Simulation summary

InNbMoTe4 [Pbcm] | hybrid DFT (HSE06) | mean atomic volume 29.2 Å3/atom
Li2O [Fm-3m], no spin | DFT (r2SCAN) | computed energy gap 5.77 eV [expt.: Li2O (Fm-3m): band gap 8.0 eV]
Rb7H5S [Cmcm] | r2SCAN+rVV10 | VB1–VB2 splitting 0.00 eV
hexagonal Ag<sub>3</sub>Cu<sub>2</sub>In intermetallic [P-6m2] | hybrid DFT (HSE06) | computed energy gap 0.00 eV